Compound  Symmetry  System  observed  Theory  Volume [Å³/atom]
PtGe$_{2}$  Pnnm, orthorhombic  -  volume 17.39 Å³/atom (diffraction)  HSE06  17.5
Sc$_{3}$ZrIr  C2/m, monoclinic  -  -  r2SCAN  21.1
SrSn$_{3}$S$_{4}$  R3m, rhombohedral  -  -  r2SCAN  27.4
BiCmV$_{2}$O$_{8}$  I-4m2, tetragonal  -  -  r2SCAN  14.3
Ta$_{5}$Al  C2/m, monoclinic  pressure: 6 GPa  -  BEEF-vdW  17.5
TiPt7  I4/mmm  -  -  EAM (force field)  15.3
CsRbK$_{2}$Sb$_{2}$O$_{5}$  Cm, monoclinic  -  -  r2SCAN  23.7
IrPdCuAl  F-43m, cubic  [110] axis strained uniaxially by +0.5%  -  MACE-MPA-0 (machine-learned potential)  13.7
Hf$_{2}$Rh$_{5}$Ge  Pbam, orthorhombic  -  -  r2SCAN  15.1
Sc2TaNbSe8  C2  -  -  PBEsol  22.2
Ga5P2Sb3  R3m  -  -  PBEsol  25.1
Y$_{2}$Os$_{2}$Ge$_{2}$B  C2/m, monoclinic  -  -  r2SCAN  18.0
Sc2AlGa  Amm2  -  -  HSE06  19.9
Pb$_{2}$AlNbO$_{6}$  Fm-3m, cubic  -  -  LDA  11.6
RbOs$_{2}$O$_{6}$  Fd-3m, cubic  -  volume 14.37 Å³/atom (300 K, diffraction)  r2SCAN  14.4
Ga2Nb5N4  P-6m2  no spin  -  r2SCAN  12.7
MgHgZn$_{2}$Se$_{4}$  I-42m, tetragonal  -  -  r2SCAN  25.1
V4WMo5  P4/mmm  -  -  r2SCAN  14.6
Ca$_{2}$ZrSe$_{4}$  Pbam, orthorhombic  -  -  r2SCAN+rVV10  25.7
C$_{23}$H$_{12}$F$_{3}$NO$_{6}$Se$_{4}$  P-1, triclinic  -  -  rVV10  11.6
In$_{3}$AlP$_{3}$As  R3m, rhombohedral  -  -  LDA  24.2
Sm$_{3}$TaO$_{7}$  C222$_{1}$, orthorhombic  -  -  r2SCAN+rVV10  14.0
Li$_{5}$Mn$_{3}$Cr$_{2}$O$_{10}$  P-1, triclinic  -  -  r2SCAN+U  8.9
CaSiN$_{2}$  I-42d, tetragonal  -  CaSiN2 (Pbca): volume 12.11 Å³/atom (150 K, diffraction)  r2SCAN  12.0